{"formula": "Nb2KSe4", "sg": "Pmm2, #25", "xc": "r²SCAN+rVV10", "density ρ [g/cm^3]": 5.07, "formation energy ΔEcp relative to the most competing phases [meV/atom]": -37, "E_coh [eV/atom]": 4.82, "D(EF) [per eV per atom]": 0.37}
{"formula": "MoTaSr2O6", "sg": "P4/mbm, #127", "xc": "DFT-r2SCAN", "density ρ [g/cm^3]": 7.02, "formation energy ΔEcp relative to the most competing phases [meV/atom]": 35, "E_coh [eV/atom]": 6.37, "D(EF) [per eV per atom]": 0.11}
{"formula": "Si2CSn", "sg": "Fmm2, #42", "case": "uniaxial strain ε = +2% along [001]", "xc": "DFT-r2SCAN", "a [angstrom]": 3.665, "cell parameter along the b axis [angstrom]": 8.899, "unit cell dimension c [angstrom]": 9.251, "density ρ [g/cm^3]": 4.114, "average nearest-neighbor distance [angstrom]": 2.000, "minimum distance from C to its nearest neighbors [angstrom]": 1.922}
{"formula": "Hg3BiI3", "sg": "R3m, #160", "xc": "r²SCAN+rVV10", "density ρ [g/cm^3]": 7.32, "E_coh [eV/atom]": 1.53}
{"formula": "AlICl4", "sg": "C2", "xc": "DFT-HSE06", "calculated smallest valence-to-conduction band separation at the same k-point [eV]": 3.00}
{"formula": "AlPd2Mg", "sg": "Fm-3m, #225", "case": "wavelength: 850, thickness: 10", "xc": "r²SCAN, from the optical spectrum", "conduction-electron plasma energy [eV]": 8.26}
{"formula": "Si", "sg": "P43212", "xc": "DFT-PBE", "calculated band gap Eg [eV]": 1.09, "lab value": "Si (diamond cubic, Fd-3m): band gap 1.1 eV"}
{"formula": "SnCdS2", "sg": "P-6m2, #187", "xc": "DFT-r2SCAN", "calculated band gap Eg [eV]": 0.00}
{"formula": "CrMn2NaO6", "sg": "Cm, #8", "xc": "r²SCAN+rVV10", "G [GPa]": 37, "Young's modulus [GPa]": 95}
{"formula": "AcSrS2F", "sg": "P4/nmm, #129", "xc": "r²SCAN+rVV10", "formation enthalpy [eV/atom]": -3.09}
{"formula": "rock-salt TaC", "sg": "Fm-3m", "xc": "DFT-PBEsol", "formation enthalpy [eV/atom]": -0.69, "lab value": "formation enthalpy -144.1 kJ/mol (298 K)"}
{"formula": "PbCdPd3S2", "sg": "R-3m, #166", "xc": "phonons alone in PBEsol, at 300 K", "electron mean free path λ (300 K) [nm]": 9.6}
{"formula": "K2TeS2", "sg": "Imm2, #44", "xc": "at 0 K, r²SCAN", "largest linear electro-optic coefficient at constant strain [pm/V]": 37.46, "maximum clamped electro-optic figure of merit n³r [pm/V]": 552.1, "maximum clamped n³r/ε (ε along the applied field) [pm/V]": 38.57}
{"formula": "TlSbS2", "sg": "R-3m, #166", "xc": "vdW-DF-cx", "density ρ [g/cm^3]": 6.43, "formation energy ΔEcp relative to the most competing phases [meV/atom]": -21, "lab value": "TlSbS2 (weissbergite, P-1): density 5.79 g/cm³"}
{"formula": "rocksalt SrSe", "xc": "PET-OMAD-S (machine-learned potential)", "Voigt–Reuss–Hill shear modulus [GPa]": 26.74, "Young's modulus E in the Hill approximation [GPa]": 65.74, "elastic stiffness coefficient c11 [GPa]": 98.96, "elastic stiffness coefficient c12 [GPa]": 11.28, "elastic stiffness coefficient c44 [GPa]": 18.98, "ν (Hill average)": 0.230}
{"formula": "fluorite-type CoSi2", "sg": "Fm-3m, #225", "xc": "GFN1-xTB (tight binding)", "average volume per atom [A^3/atom]": 13.7, "lab value": "volume 12.87 Å³/atom (diffraction)"}